Calculated properties

When cubic perovskite BaNbO₃ in Pm3̄m is calculated with r²SCAN, the lowest optical-branch frequency at the BZ center (negative for an imaginary mode) is 137.2 1/cm, the αV/3 (300 K) is 6.888 10⁻⁶/K, the macroscopic Grüneisen parameter at 300 K is 1.549, the constant-pressure heat capacity at 300 K is 103.55 J/(mol K) and the entropy S at T = 298.15 K is 109.35 J/(mol K).
We ran PBEsol on MgZn₂O₃ in P3m1 and found that its lowest optical-branch frequency at the BZ center (negative for an imaginary mode) is 82.95 1/cm, its αV/3 (300 K) is 3.978 10⁻⁶/K, its macroscopic Grüneisen parameter at 300 K is 0.598, its constant-pressure heat capacity at 300 K is 117.12 J/(mol K) and its entropy S at T = 298.15 K is 120.30 J/(mol K).
We ran PBEsol on GaAl₅N₅Sb in R3 and found that its lowest optical-branch frequency at the BZ center (negative for an imaginary mode) is 113.0 1/cm, its αV/3 (300 K) is 4.422 10⁻⁶/K, its macroscopic Grüneisen parameter at 300 K is 0.794, its constant-pressure heat capacity at 300 K is 219.4 J/(mol K) and its entropy S at T = 298.15 K is 198.4 J/(mol K).
We ran r²SCAN on W2MoPt in P4/mmm and found that its lowest optical-branch frequency at the BZ center (negative for an imaginary mode) is 124.3 1/cm, its αV/3 (300 K) is 6.781 10⁻⁶/K, its macroscopic Grüneisen parameter at 300 K is 2.390, its constant-pressure heat capacity at 300 K is 99.24 J/(mol K) and its entropy S at T = 298.15 K is 149.36 J/(mol K).
We ran PBEsol on GaAlB₂N₄ in Pm and found that its lowest optical-branch frequency at the BZ center (negative for an imaginary mode) is 200.7 1/cm, its ⟨ε∞⟩ is 5.143, its αV/3 (300 K) is 3.483 10⁻⁶/K, its macroscopic Grüneisen parameter at 300 K is 1.025, its constant-pressure heat capacity at 300 K is 106.64 J/(mol K) and its entropy S at T = 298.15 K is 68.408 J/(mol K).
When Ti2Al in P63/mmc is calculated with PET-OMAD-S (machine-learned potential), the lowest optical-branch frequency at the BZ center (negative for an imaginary mode) is 98.25 1/cm, the αV/3 (300 K) is 9.561 10⁻⁶/K, the macroscopic Grüneisen parameter at 300 K is 1.313, the constant-pressure heat capacity at 300 K is 68.07 J/(mol K) and the entropy S at T = 298.15 K is 79.02 J/(mol K).
When InAlO₃ in R3̄ is calculated with r²SCAN, the lowest optical-branch frequency at the BZ center (negative for an imaginary mode) is 149.1 1/cm, the αV/3 (300 K) is 5.753 10⁻⁶/K, the macroscopic Grüneisen parameter at 300 K is 1.278, the constant-pressure heat capacity at 300 K is 90.50 J/(mol K) and the entropy S at T = 298.15 K is 76.90 J/(mol K).
We ran PBEsol on orthorhombic gallium sesquiselenide (Ga2Se3) and found that its lowest optical-branch frequency at the BZ center (negative for an imaginary mode) is 44.92 1/cm, its αV/3 (300 K) is 9.957 10⁻⁶/K, its macroscopic Grüneisen parameter at 300 K is 0.594, its constant-pressure heat capacity at 300 K is 118.50 J/(mol K) and its entropy S at T = 298.15 K is 185.80 J/(mol K). In experiments on Ga2Se3 (cubic zinc blende with disordered cation vacancies, F-43m), the heat capacity is 120.6 J/(mol K) (powder, 298 K, Tian-Calvet and relaxation calorimetry). In experiments on Ga2Se3 (monoclinic, Cc), the linear thermal expansion coefficient is 8.9 10⁻⁶/K. In experiments on Ga2Se3 (phase not stated), the standard entropy is 192.1 J/(mol K) (298 K).
We ran r²SCAN on Ga₂SSe₂ in Imm2 and found that its lowest optical-branch frequency at the BZ center (negative for an imaginary mode) is 82.74 1/cm, its αV/3 (300 K) is 9.524 10⁻⁶/K, its macroscopic Grüneisen parameter at 300 K is 0.597, its constant-pressure heat capacity at 300 K is 115.90 J/(mol K) and its entropy S at T = 298.15 K is 167.90 J/(mol K).
When CrB-type calcium monosilicide (CaSi) in Cmcm is calculated with PBEsol, the lowest optical-branch frequency at the BZ center (negative for an imaginary mode) is 151.4 1/cm, the αV/3 (300 K) is 12.77 10⁻⁶/K, the macroscopic Grüneisen parameter at 300 K is 1.303, the constant-pressure heat capacity at 300 K is 46.92 J/(mol K) and the entropy S at T = 298.15 K is 56.14 J/(mol K). Measurements on it find a heat capacity of 46.42 J/(mol K) (orthorhombic, 298.15 K) and a standard entropy of 45.19 J/(mol K) (orthorhombic, 298.15 K).
We ran PET-OMAD-S (machine-learned potential) on alpha-NaFeO2-type SrHfN2 in R-3m and found that its lowest optical-branch frequency at the BZ center (negative for an imaginary mode) is 97.74 1/cm, its αV/3 (300 K) is 10.03 10⁻⁶/K, its CTE perpendicular to c at 300 K is 6.504 10⁻⁶/K, its c-axis coefficient of thermal expansion (CTE) at 300 K is 17.07 10⁻⁶/K, its macroscopic Grüneisen parameter at 300 K is 1.990 and its constant-pressure heat capacity at 300 K is 83.88 J/(mol K).
We ran r²SCAN on PbSi₅C₆ in Pmm2 and found that its lowest optical-branch frequency at the BZ center (negative for an imaginary mode) is 113.0 1/cm, its αV/3 (300 K) is 2.802 10⁻⁶/K, its macroscopic Grüneisen parameter at 300 K is 0.792, its constant-pressure heat capacity at 300 K is 175.8 J/(mol K) and its entropy S at T = 298.15 K is 134.0 J/(mol K).
We ran PBEsol on millerite (nickel sulphide) (NiS) and found that its lowest optical-branch frequency at the BZ center (negative for an imaginary mode) is 158.6 1/cm, its αV/3 (300 K) is 10.64 10⁻⁶/K, its macroscopic Grüneisen parameter at 300 K is 1.632, its constant-pressure heat capacity at 300 K is 45.66 J/(mol K) and its entropy S at T = 298.15 K is 50.08 J/(mol K). Experiment gives it a linear thermal expansion coefficient of 14.5 10⁻⁶/K (295 K), a heat capacity of 47.1 J/(mol K) (γ, 298.15 K) and a standard entropy of 52.992 J/(mol K) (β (rhombohedral), single crystal, 298 K).
We ran r²SCAN on LaNiBN in P4/nmm and found that its lowest optical-branch frequency at the BZ center (negative for an imaginary mode) is 118.5 1/cm, its αV/3 (300 K) is 10.95 10⁻⁶/K, its macroscopic Grüneisen parameter at 300 K is 1.979, its constant-pressure heat capacity at 300 K is 83.56 J/(mol K) and its entropy S at T = 298.15 K is 92.28 J/(mol K).
When Hf2S in P-3m1 is calculated with r²SCAN, the lowest optical-branch frequency at the BZ center (negative for an imaginary mode) is 105.9 1/cm, the αV/3 (300 K) is 6.834 10⁻⁶/K, the CTE perpendicular to c at 300 K is 4.550 10⁻⁶/K, the c-axis coefficient of thermal expansion (CTE) at 300 K is 11.40 10⁻⁶/K, the macroscopic Grüneisen parameter at 300 K is 1.451 and the constant-pressure heat capacity at 300 K is 70.35 J/(mol K).
When RuNi₂Al₃ in P4/mmm is calculated with PBEsol, the lowest optical-branch frequency at the BZ center (negative for an imaginary mode) is 132.8 1/cm, the αV/3 (300 K) is 9.879 10⁻⁶/K, the macroscopic Grüneisen parameter at 300 K is 1.805, the constant-pressure heat capacity at 300 K is 136.32 J/(mol K) and the entropy S at T = 298.15 K is 149.22 J/(mol K).